## ErZnAsO [P4/nmm], at 600 K
r2SCAN results
median speed (heat carriers along the worst direction): 2.1 km/s
median lifetime (heat carriers along the worst direction): 16 ps

## Ni2AuIn3 [Cmmm, no. 65]
PBEsol+DMFT results
largest lasting moment of a d shell in the paramagnet: 0.069 μB
largest instantaneous moment of a d shell: 0.963 μB
mass enhancement of the quasiparticles: 1.228

## K3Gd(PO4)2 [P21/m, no. 11]
r2SCAN results
magnetisation: 0.41 T
lab value: saturation moment per atom = 0.4807 μB (powder, in a saturating field, 1.8 K, saturation of M(H) up to 7 T)

## BaPtCuAl5 [Imm2, no. 44]
r2SCAN results
permittivity at 633 nm (ε1): 1.9
permittivity at 633 nm (ε2): 22

## Ba2GdCl7 [P21/c, no. 14]
r²SCAN+rVV10 results
net magnetic moment: 0.70 μB/atom

## Ca4SiBi [C2/c, no. 15]
r2SCAN results
Curie Weiss temperature: 14 K

## MgRh2Si [Fm-3m]
r2SCAN results
plasma frequency: 4.72 eV
rms Fermi velocity: 7.03 ×10⁵ m/s
resistivity times mean free path: 17.7 ×10⁻¹⁶ Ω m²

## Sr3YCr2O8 [P1]
r²SCAN+U results
rms displacement along one axis at 0 K (Sr): 0.038 Å
rms displacement along one axis at 0 K (Y): 0.037 Å
rms displacement along one axis at 0 K (Cr): 0.035 Å
rms displacement along one axis at 0 K (O): 0.058 Å

## Fe3AuAl4 [P4/mmm]
r²SCAN+SOC results
spin magnetisation: 0.21 T

## LaPdCu2Ga2 [Cmmm, no. 65]
r2SCAN results
bulk modulus: 108 GPa

## orthorhombic NiGe(001)/tetragonal Ba2HfS4(001)
r²SCAN+rVV10 with HSE06 band edges results
remark: this method failed a lab check: a barrier's change between two metals on one substrate
electron barrier: -0.25 eV
hole barrier: 1.88 eV

## BaZn2GaSn [I4mm, no. 107]
r2SCAN results
permittivity at 633 nm (ε1): 5.8
permittivity at 633 nm (ε2): 21

## Sc4C [P-3m1, no. 164]
r2SCAN results
colour CIELAB (L*): 73
colour CIELAB (a*): -4
colour CIELAB (b*): 2
colour CIELAB (C*): 5

## Zn2VN3 [Cmc21, no. 36], antisite vanadium on the zinc sublattice
DD-RSH-CAM results
remark: further charges may be stable
transition level above valence band (+2/+1): 1.46 eV
transition level below conduction band (+2/+1): 1.30 eV
transition level above valence band (+1/0): 1.98 eV

## In4Al3P4As3 [Cm, no. 8], point defect Si_{As} (site 2 of 3), 1 in 9
r²SCAN+SOC results
remark: doubtful: it includes the strain energy of another functional's geometry
substitution energy: 1.86 eV

## BaSr2Te3 [P-3m1, no. 164], negative charge carriers (e⁻)
HSE06+SOC results
Seebeck coefficient at 900 K (doping 1e+18 per cm³): -624 μV/K
Seebeck coefficient at 900 K (doping 1e+19 per cm³): -426 μV/K
Seebeck coefficient at 900 K (doping 1e+20 per cm³): -233 μV/K
Seebeck coefficient at 900 K (doping 1e+21 per cm³): -76 μV/K